Calculated properties

Formula; Symmetry; Case; Method; Remark; Result; experiment
titanium vanadium antimonide Ti₅VSb₂; P-4m2; -; r2SCAN meta-GGA; -; "PDOS(E_F) of titanium 3d orbitals per eV per atom of Ti 1.31; PDOS(E_F) of vanadium 3d orbitals per eV per atom of V 0.87; PDOS(E_F) of antimony 5s orbitals per eV per atom of Sb 0.015; PDOS(E_F) of antimony 5p orbitals per eV per atom of Sb 0.11"; -
CdI2-type SiS2; P-3m1; at 4 GPa; rev-vdW-DF2; -; average volume per atom 16.7 Å³ per atom; SiS2 (I-42d) at ambient pressure: volume 21.34 Å³/atom (diffraction)
lithium nickel protactinium selenide LiNiPaSe₃; P2₁/m; -; HSE06 hybrid DFT; -; computed electronic band gap 0.83 eV; -
YInS3; Ama2; -; r2SCAN+rVV10; without LO-TO splitting; ω_max(Γ) 357 1/cm; -
barium indium gallium oxide Ba₆InGaO₁₀; I-42m; +3% biaxial strain in the (001) plane, other dimensions held; DFT (PBEsol); -; computed electronic band gap 0.00 eV; -
C₁₀H₁₆N₂O₇; P1; -; r2SCAN+rVV10; -; electron band mass 13.00 m0; -
indium gallium zinc oxide InGaZnO₄; P2/m; Sn-vacancy pair (Sn_Ga–Vac_In), an ordered alloy; PBE0; "Sn_Ga–v_In(-2) can rearrange into a lower defect; Sn_Ga–v_In can rearrange into a lower defect"; E_bind (positive = bound) for Sn_Ga⁺¹ + Vac_In⁻³ -> (Sn_Ga-Vac_In)⁻² 0.94 eV; -
lead zinc titanium oxide PbZnTi₂O₆; C2/c; -; r2SCAN meta-GGA; -; heat of formation -2.54 eV atom⁻¹; -
Ac₃ScP₂N₆; P-3m1; -; HSE06 hybrid DFT; -; "computed minimum direct band gap 2.06 eV; computed band gap including spin-orbit coupling 1.88 eV; computed min. direct gap (incl. SOC) 2.05 eV"; -
Y₆AsO₁₂; R-3; -; r2SCAN meta-GGA; -; magnetic moment 0.05 μB per atom; -
cubic BaF₂ (110) on top of orthorhombic YF₃ (010), fit 2; -; -; r2SCAN+rVV10; -; "W_sep 0.509 J m-2; shortest interatomic distance across the interface 2.13 Å; interface dipole -1.83 eV"; -
La-Ni-Rh compound LaNi₂Rh₃; P6/mmm; (11-21) facet, no spin; r2SCAN meta-GGA; -; specific surface energy 1.93 J m-2; -
V-Fe-Ni compound V₂FeNi; P4/mmm; -; r2SCAN meta-GGA; -; average volume per atom 12.5 Å³ per atom; -
Au-In-Ga compound Au₃In₂Ga₂; C2/m; -; r2SCAN meta-GGA; -; "reflectivity (450 nm) 73 %; reflectivity (550 nm) 71 %; reflectivity (633 nm) 72 %; reflectivity (650 nm) 71 %"; -
chalcopyrite CuBSe₂; -; -; r2SCAN meta-GGA; -; "lowest optical-branch frequency at the BZ center (negative for an imaginary mode) 78.00 1/cm; orientationally averaged electronic relative permittivity ε_r,∞ 8.838; directionally averaged long-wavelength refractive index 2.973"; -
Mg₃NbN₃F; Pm-3m; -; r2SCAN meta-GGA; -; heat of formation -1.59 eV atom⁻¹; -